WC run on H-phase AlTi2C, ε_[0001] = -2%, uniaxial finished: density of states N(E) averaged over approximately EF ± 0.2 eV = 0.337 states/eV per atom
HSEsol run on tetragonal Cu3Pd5 [P4/mmm] finished: density of states N(E) averaged over approximately EF ± 0.2 eV = 0.416 states/eV per atom
HSE06 run on (010)-oriented orthorhombic Sn2AuPd8 surface [Immm], film thickness 10.8 Å finished: density of states N(E) averaged over approximately EF ± 0.2 eV = 0.302 states/eV per atom
r²SCAN+D3(BJ) run on hexagonal AlAg6Zn [P-6m2], fixed MgAg6Al cell finished: density of states N(E) averaged over approximately EF ± 0.2 eV = 0.312 states/eV per atom
PBEsol run on rhombohedral In2Se [R-3m], fixed In2S cell finished: density of states N(E) averaged over approximately EF ± 0.2 eV = 0.345 states/eV per atom
r2SCAN run on (110)-oriented tetragonal Pt4Rh4W surface [I4/mmm], film thickness 11.5 Å finished: density of states N(E) averaged over approximately EF ± 0.2 eV = 0.972 states/eV per atom
rSCAN run on monoclinic ordered Zr0.5Ti0.5Te2 [P2/m], ε_[001] = +2%, uniaxial finished: density of states N(E) averaged over approximately EF ± 0.2 eV = 0.312 states/eV per atom
HSE06 run on TaPb2CGe2 [I-4m2] finished: density of states N(E) averaged over approximately EF ± 0.2 eV = 0.381 states/eV per atom
PBEsol+SOC run on TaRuCoGa [F-43m], -1% biaxial strain in the (111) plane finished: density of states N(E) averaged over approximately EF ± 0.2 eV = 0.556 states/eV per atom, largest on-site spin moment = 0.760 μ_B, max. abs. orbital moment on a single atom = 0.036 μ_B
PBEsol run on cubic HgAlSc2 [Fm-3m], fixed Sc2AlIn cell finished: density of states N(E) averaged over approximately EF ± 0.2 eV = 0.875 states/eV per atom, mean Fermi speed = 2.643 10⁵ m/s
BEEF-vdW run on rhombohedral Cu2Co5 [R-3m] finished: density of states N(E) averaged over approximately EF ± 0.2 eV = 0.873 states/eV per atom, spin polarization around the Fermi energy = -65.80 %, largest on-site spin moment = 1.650 μ_B
LDA run on rhombohedral Nb2CSb [R-3m] finished: density of states N(E) averaged over approximately EF ± 0.2 eV = 0.679 states/eV per atom, mean Fermi speed = 4.374 10⁵ m/s
r²SCAN+D3(BJ) run on rhombohedral TiSSe [R-3m] finished: density of states N(E) averaged over approximately EF ± 0.2 eV = 0.178 states/eV per atom
HSE06 run on orthorhombic Al3CuRuPt [Pmm2] finished: density of states N(E) averaged over approximately EF ± 0.2 eV = 0.415 states/eV per atom
HSE06 run on monoclinic CSi7 [C2/m] finished: density of states N(E) averaged over approximately EF ± 0.2 eV = 0.299 states/eV per atom
optB86b-vdW run on CaMn2Bi2 [I4/mmm], at 0.5 GPa finished: density of states N(E) averaged over approximately EF ± 0.2 eV = 0.303 states/eV per atom, largest on-site spin moment = 3.558 μ_B; vs experiment: CaMn2Bi2 (trigonal CaAl2Si2-type, P-3m1) at ambient pressure: ordered moment = 3.85 μB (for Mn, neutron diffraction)
TPSS run on SnPb3CGe3 [P3m1] finished: density of states N(E) averaged over approximately EF ± 0.2 eV = 0.257 states/eV per atom
PBEsol+SOC run on hexagonal ordered EuCuSi0.5Ge0.5 [P-6m2] finished: density of states N(E) averaged over approximately EF ± 0.2 eV = 2.139 states/eV per atom, largest on-site spin moment = 6.350 μ_B, max. abs. orbital moment on a single atom = 0.568 μ_B
HSE06+D3(BJ) run on InBi2Se4 [R-3m], sheet, 2 layers finished: density of states N(E) averaged over approximately EF ± 0.2 eV = 0.619 states/eV per atom
BEEF-vdW run on cubic InBiAu [F-43m] finished: density of states N(E) averaged over approximately EF ± 0.2 eV = 0.661 states/eV per atom, mean Fermi speed = 7.750 10⁵ m/s
BLYP run on YRh2NiB [P4/mmm] finished: density of states N(E) averaged over approximately EF ± 0.2 eV = 0.092 states/eV per atom
r2SCAN run on Mg2Ir3Sb [P-3m1], (10-10) surface, 11.5 Å film finished: density of states N(E) averaged over approximately EF ± 0.2 eV = 0.352 states/eV per atom
r2SCAN run on tetragonal Au2Nb3 [I4/mmm], under biaxial strain of -1.2% in the (001) plane finished: density of states N(E) averaged over approximately EF ± 0.2 eV = 0.663 states/eV per atom, total energy per atom referenced to zero strain = 4.583 meV atom⁻¹, mean in-plane normal stress in the tension-positive convention = -3.447 GPa
HSE06 run on orthorhombic PtAg5 [Pmmm] finished: density of states N(E) averaged over approximately EF ± 0.2 eV = 0.223 states/eV per atom